{"formula": "orthorhombic yttrium tungstate", "case": "conduction electrons", "xc": "r²SCAN+SOC", "highest power factor over relaxation time (300 K) [×10¹⁰ W/(m K² s)]": 7.0, "highest power factor over relaxation time (600 K) [×10¹⁰ W/(m K² s)]": 8.4}
{"formula": "Y2Se3 (yttrium(III) selenide)", "sg": "Fddd", "case": "Se vacancy defect (v_Se), at (0.37, 0.12, 0.12), Wyckoff 16e, for the growth condition that minimizes the defect's E_f", "xc": "r²SCAN+rVV10 with HSE06 band edges", "remark": "further charges may be stable", "formation energy with Fermi level in mid gap [eV]": 1.06}
{"formula": "perovskite-type DyRh3B", "xc": "r²SCAN", "bulk modulus [GPa]": 197}
{"formula": "holmium(10-10) [P63/mmc]/tantalum nitride (10-11) [P-62m]", "xc": "r²SCAN+rVV10", "work of separation [J/m²]": 3.75, "shortest distance across [Å]": 2.29, "contact potential [eV]": -0.61}
{"formula": "scheelite lutetium orthovanadate", "case": "vanadium vacancy defect (Va_V)", "xc": "HSE06", "remark": "further charges may be stable", "transition level below conduction band (+2/+1) [eV]": 2.86, "transition level above valence band (+1/-1) [eV]": 2.54, "transition level below conduction band (+1/-1) [eV]": 1.63, "transition level above valence band (-1/-2) [eV]": 2.83, "transition level below conduction band (-1/-2) [eV]": 1.35, "transition level above valence band (-2/-5) [eV]": 3.21}
{"formula": "VW(021) surface", "sg": "Cmmm", "xc": "PBEsol", "work function [eV]": 3.9}
{"formula": "LuMg24Al15N32", "sg": "P1", "xc": "r²SCANh", "net magnetic moment [μB/atom]": 0.0}
{"formula": "VB2", "sg": "R-3m", "case": "on the lattice of CrB2", "xc": "PBEsol", "lowest optical phonon at the zone centre (negative if imaginary) [cm⁻¹]": 325.5}
{"formula": "Ni3Cr2O8", "sg": "C2221", "case": "at 600 K", "xc": "r²SCAN+U", "lattice thermal conductivity [W/(m K)]": 4.9, "isotopically pure lattice thermal conductivity [W/(m K)]": 4.9, "lattice thermal conductivity in 100 nm grains [W/(m K)]": 3.6, "lattice thermal diffusivity [mm²/s]": 1.3, "isochoric heat capacity [MJ/(m³ K)]": 3.64, "heat capacity weighted anharmonic linewidth percent of frequency": 3.8}
{"formula": "ZnBeSe2", "sg": "I-42d", "case": "substitutional F on the Se site (F_Se), at the defect's most favorable μ limit", "xc": "r²SCAN with HSE06 band edges", "formation energy with Fermi level in mid gap [eV]": 2.24}
{"formula": "TiV2Cr", "sg": "P4/mmm", "xc": "r²SCAN", "states at the Fermi level [per eV per atom]": 1.18}
{"formula": "HfSiYON glass (27.7 at.% Hf, 7.8 at.% Si, 3.5 at.% Y, 30.5 at.% O and 30.5 at.% N)", "xc": "r²SCAN+rVV10", "remark": "a learned potential made the glass", "density [g/cm³]": 8.373, "Young's modulus [GPa]": 152, "mean coordination of the cations": 5.54, "mean bond length [Å]": 2.100, "formation energy [eV/atom]": -2.55}
{"formula": "Ba3Ag4Au2", "sg": "C2/m", "xc": "r²SCAN", "remark": "metallic, and in good metals electrons carry most of the heat", "bulk over shear modulus": 2.41, "longitudinal sound speed [km/s]": 2.88, "transverse sound speed [km/s]": 1.49, "mean sound speed [km/s]": 1.67, "Debye temperature [K]": 161, "minimum lattice thermal conductivity [W/(m K)]": 0.34}
{"formula": "wurtzite gallium arsenide", "sg": "P63mc", "case": "[0001]–[1-100] shear strain: +1.8%", "xc": "v2-sregTM", "onset of strong absorption (10 per μm) [eV]": 2.252, "reflectance at 589 nm [%]": 37.30, "refractive index at 589 nm": 4.114, "extinction coefficient at 589 nm": 0.306, "refractive index at 193 nm": 1.073, "extinction coefficient at 193 nm": 2.645, "lab value": "unstrained GaAs (F-43m): refractive index = 3.6 (at 1-2 THz)"}
{"formula": "NiCu3", "sg": "Cmmm", "xc": "r²SCAN", "resistivity at 300 K (a) [μΩ cm]": 2.9, "resistivity at 300 K (b) [μΩ cm]": 2.5, "resistivity at 300 K (c) [μΩ cm]": 3.2, "lab value": "Cu0.75Ni0.25 (alloy, Fm-3m): resistivity = 30.6 μΩ cm (polycrystal, 293 K, annealed, nominal composition)"}
{"formula": "TiWCo4", "sg": "F-43m", "xc": "r²SCAN", "shear modulus [GPa]": 97.9, "Young's modulus [GPa]": 256, "Poisson ratio": 0.31, "density [g/cm³]": 10.5, "hydrostatic bulk modulus [GPa]": 224, "universal anisotropy index": 0.71}
{"formula": "Sr24Ta8O43", "sg": "P1", "xc": "r²SCAN", "distance to the next valence band of its spin [eV]": 0.25}
{"formula": "Sc2CoSi2", "sg": "C2/m", "case": "(001) surface, ending in Sc over Si", "xc": "r²SCAN", "work function [eV]": 3.5}
{"formula": "MoN (molybdenum mononitride)", "sg": "P63/mmc", "case": "inner-shell 1s electrons of N atoms, reference: TiN, in space group 225", "xc": "r²SCAN", "binding energy from the Fermi level [eV]": 398.14, "binding energy shift [eV]": 0.97, "initial state part of the shift [eV]": 1.12, "screening part of the shift [eV]": -0.15}
{"formula": "Hf2ZrPd4As4", "sg": "I-42m", "xc": "HSE06", "density [g/cm³]": 8.870, "mean distance to the nearest neighbour [Å]": 2.596, "lattice constant a [Å]": 6.082, "lattice constant c [Å]": 11.88, "mean distance from Pd to its 7 nearest neighbours [Å]": 2.616}
{"formula": "α-yttrium fluorosulfide", "xc": "HSE06", "electronic permittivity": 5.10, "refractive index": 2.26, "birefringence": 0.280, "reflectance below the gap": 0.149, "electronic polarisability [Å³ per formula unit]": 6.71}
{"formula": "CaMgAuIn", "sg": "C2/m", "xc": "r²SCAN", "interband ε2 (3 eV)": 11, "interband ε2 (5 eV)": 3.6}
{"formula": "TaN", "sg": "P-62m", "case": "+1.6% biaxial strain in the (0001) plane", "xc": "r²SCAN+D3(BJ)+SOC", "density of states within about 0.2 eV of the Fermi level [states/eV per atom]": 0.090, "energy relative to the unstrained cell [meV/atom]": 12.70, "mean in-plane stress, positive in tension [GPa]": 11.10}
{"formula": "Cs2LiInF6", "sg": "P-3m1", "case": "[11-20]–[0001] shear strain: +0.75%", "xc": "PET-OMAD-S (machine-learned potential)", "lowest optical phonon at the zone centre (negative if imaginary) [cm⁻¹]": 39.25}
{"formula": "palladium silicide on top of boron phosphide (110)", "xc": "r²SCAN", "interface energy [J/m²]": 1.99}
{"formula": "Cr2Rh3Pt4(001) surface", "sg": "C2/m", "case": "15.3 Å thick film", "xc": "vdW-DF-cx", "remark": "not the ground state", "density of states within about 0.2 eV of the Fermi level [states/eV per atom]": 1.479, "spin polarisation near the Fermi level [%]": 23.03, "largest spin moment on one atom [μB]": 2.470}
{"formula": "BaCr2Se4", "sg": "Pmmn", "xc": "r²SCAN+rVV10", "net magnetic moment [μB/atom]": 0.0}
{"formula": "cryolite-type sodium hexafluoroferrate", "xc": "r²SCAN", "bulk modulus [GPa]": 53}
{"formula": "C14H12Ag2F6N4O4", "sg": "P-1", "xc": "optPBE-vdW", "theoretical smallest direct gap [eV]": 2.816}
{"formula": "ordered In0.5Ga0.5Se", "sg": "P3m1", "case": "pressure: 1 GPa", "xc": "PBEsol+D3(BJ)", "volume [Å³/atom]": 24}
{"formula": "Ba(OH)2·3H2O", "sg": "Pnma", "xc": "r²SCAN", "volume [Å³/atom]": 9, "lab value": "volume = 9.28 Å³/atom (diffraction)"}
{"formula": "Sc2Zr3S5", "sg": "P-6m2", "case": "compare: mixture", "xc": "BEEF-vdW against the same mixture relaxed again", "energy in BEEF-vdW above the mixture of its competing phases [meV per atom]": 43}